Simulation summary

Q: What does HSE06@PBE give for LiBC (lithium borocarbide) in P6₃/mmc, no. 194?
A: The computed band-gap energy is 1.6 eV.

Task: estimate the LDA (VWN) result for NbVMn in Imma.
Answer: electronic DOS in a window of about ±0.2 eV centered on the Fermi energy 1.191 states/eV per atom and highest spin moment of any atom 0.000 μ_B

Q: What does r²SCAN give for Sr₂C₂I in C2/c, no. 15?
A: The formation enthalpy is -0.7 eV atom⁻¹.

Task: estimate the r²SCAN result for rock-salt potassium bromide in Fm3̄m, no. 225.
Answer: hole effective mass (harmonic mean over directions) 1.404 m_e and melting temperature 925.3 K
In the lab, KBr (Fm-3m) shows a melting point of 730 °C, or 1003 K (cubic, single crystal).

Task: estimate the r²SCAN+rVV10 result for β-magnesium chloride in P3̄m1, no. 164.
Answer: crystal density 2.39 g/cm³, ΔE vs. competing phases -1063 meV/atom and cohesive energy 3.71 eV atom⁻¹
Measurements on MgCl2 (R-3m) find a cohesive energy of 247.4 kcal/mol (298 K). Measurements on MgCl2 (chloromagnesite, R-3m) find a density of 2.333 g/cm³ (298 K, X-ray diffraction).

Q: What does HSE06 give for NaAg(CO3)2 in I4/mmm?
A: The computed band-gap energy is 2.1 eV.

Task: estimate the PBE result for V₂MoCo₉ in R3m, no. 160.
Answer: net spin moment 0.0 μB per atom

Task: estimate the PBEsol result for HfTaCN in P4/mmm, no. 123.
Answer: softest optical mode frequency at q = 0 (negative if unstable) 151.4 cm-1

Q: What does PET-OMAD-S (machine-learned potential) give for ScRh₃ in Pm3̄m, no. 221?
A: The V/N is 14 A^3/atom.
When ScRh3 (Pm-3m) is measured, the volume is 14.81 Å³/atom (diffraction).

Q: What does PBEsol give for NaInO₂ (sodium indate) in R3̄m, no. 166 (+0.5% uniaxial deformation along [0001]) (remark: doubtful)?
A: The hole effective mass (harmonic mean over directions) is 1.433 m_e.

Task: estimate the rSCAN result for scheelite-type lead tungstate.
Answer: computed band-gap energy 3.4 eV
Experiment gives PbWO4 (I41/a) an optical gap of 4.2 eV (room-temperature reflectance maximum).

Q: What does r²SCAN give for NiIr₃Si₂ in P3̄m1, no. 164?
A: The computed band-gap energy is 0.0 eV.